Reported measurements

When Mn2Sb (tetragonal Cu2Sb-type, P4/nmm, 6 atoms per cell) is measured, the unit-cell volume is 109 Å³.
Researchers measured Fe2PO5 (I41/amd, 32 atoms per cell, 17 K, diffraction) and found that its unit-cell volume is 356.2 Å³.
Researchers measured GdCdPd (P-62m, 9 atoms per cell, diffraction) and found that its unit-cell volume is 195 Å³.
When LiSi6Ni6 (P6/mmm, Z = 3, diffraction) is measured, the unit-cell volume is 469.1 Å³.
Researchers measured NdVO3 (Pm-3m, Z = 1, diffraction) and found that its unit-cell volume is 58.86 Å³.
Researchers measured GdRh3 (CeNi3 type, P63/mmc, Z = 6) and found that its unit-cell volume is 413.6 Å³.
Researchers measured SiO2 (high quartz, P6222, 9 atoms per cell) and found that its unit-cell volume is 118.1 Å³.
Researchers measured Ho3NiGe2 (Pnma, 24 atoms per cell, polycrystal, 298 K, powder X-ray diffraction) and found that its unit-cell volume is 523.1 Å³.
Researchers measured Co21B6W2 (Fm-3m, 116 atoms per cell, diffraction) and found that its unit-cell volume is 1157 Å³.
When Dy4FeGa12 (Im-3m, 34 atoms per cell) is measured, the unit-cell volume is 621.7 Å³.
Researchers measured TlInSiS4 (Pnma, Z = 8, diffraction) and found that its unit-cell volume is 1457 Å³.
Researchers measured Zn8S2Be6Si6O24 (genthelvite, P-43n, 46 atoms per cell) and found that its unit-cell volume is 535.4 Å³.
Researchers measured PbTiO3 (tetragonal perovskite, P4mm, 5 atoms per cell) and found that its unit-cell volume is 63.13 Å³.
When ZrH2 (I4/mmm, 6 atoms per cell, diffraction) is measured, the unit-cell volume is 54.52 Å³.
Researchers measured NaNbO3 (Pnma, 120 atoms per cell, diffraction) and found that its unit-cell volume is 1454 Å³.
When C6H6Cl2CuN4 (P-1, 38 atoms per cell, 173 K, diffraction) is measured, the unit-cell volume is 465.6 Å³.
Researchers measured CeBS3 (Pna21, 20 atoms per cell, single crystal, 300 K, single-crystal XRD) and found that its unit-cell volume is 408.8 Å³.
Researchers measured HfB2 (P6/mmm, 3 atoms per cell) and found that its unit-cell volume is 29.72 Å³.
When Al2Au (C1 (fluorite or antifluorite type), Fm-3m, Z = 4) is measured, the unit-cell volume is 214.9 Å³.
Researchers measured AlCo (Pm-3m, Z = 1) and found that its unit-cell volume is 23.39 Å³.
When CdIn2O4 (spinel, Fd-3m, Z = 8) is measured, the unit-cell volume is 769.8 Å³.
Researchers measured CsCaI3 (Pnma, Z = 4) and found that its unit-cell volume is 906 Å³.
When C7H7N3O2 (Pc, 38 atoms per cell, 120 K, diffraction) is measured, the unit-cell volume is 363.8 Å³.
Researchers measured SnTe (rock salt, Fm-3m, 8 atoms per cell, 300 K) and found that its unit-cell volume is 250.4 Å³.